{"formula": "Li2SnBr6", "sg": "P-31m", "xc": "vdW-DF", "volume [Å³/atom]": 30.2}
{"formula": "FeGa₃", "sg": "P4₂/mnm", "xc": "r2SCAN+rVV10", "volume [Å³/atom]": 15.4, "experiment": "volume = 16.12 Å³/atom (diffraction)"}
{"formula": "Ag3CuS2", "sg": "R-3m", "xc": "r2SCAN+rVV10", "volume [Å³/atom]": 23.7, "experiment": "Ag3CuS2 (I41/amd): volume = 18.41 Å³/atom (diffraction)"}
{"formula": "ScTl", "sg": "P4/mmm", "xc": "r2SCAN", "volume [Å³/atom]": 22.9}
{"formula": "LaAgCdSb₂", "sg": "P3m1", "case": "under 2 GPa", "xc": "r2SCAN", "volume [Å³/atom]": 27.8}
{"formula": "Zn₃Al₄", "sg": "C2/m", "xc": "r2SCAN", "volume [Å³/atom]": 15.7}
{"formula": "ZrPo", "sg": "P6₃/mmc", "xc": "PBEsol+SOC", "volume [Å³/atom]": 25.1, "experiment": "volume = 24.30 Å³/atom (diffraction)"}
{"formula": "Pd8AuSn6", "sg": "R-3", "xc": "r2SCAN", "volume [Å³/atom]": 19.3}
{"formula": "K₃AlTe₃", "sg": "P2₁/c", "xc": "r2SCAN+rVV10", "volume [Å³/atom]": 36.9}
{"formula": "MnCrO₃(SeO₃)", "sg": "P2₁", "xc": "r2SCAN+U+rVV10", "volume [Å³/atom]": 12.6}
{"formula": "C₁₀H₁₁BrO₃", "sg": "Cc", "xc": "r2SCAN+rVV10", "volume [Å³/atom]": 9.3}
{"formula": "Sc₂CuIn", "sg": "P4/mmm", "xc": "PBEsol", "volume [Å³/atom]": 19.1}
{"formula": "CIN", "sg": "R3m", "xc": "r2SCAN+D3(BJ)+SOC", "volume [Å³/atom]": 25.7}
{"formula": "ZnS", "sg": "Pbam", "xc": "r2SCAN", "volume [Å³/atom]": 19.8, "experiment": "ZnS (8-layer polytype, P63mc): volume = 19.71 Å³/atom (diffraction)"}
{"formula": "Bi₂CrS₄", "sg": "C2/m", "xc": "r2SCAN", "volume [Å³/atom]": 23.5}
{"formula": "EuLiTeH", "sg": "P4/nmm", "xc": "PBEsol", "volume [Å³/atom]": 19.4}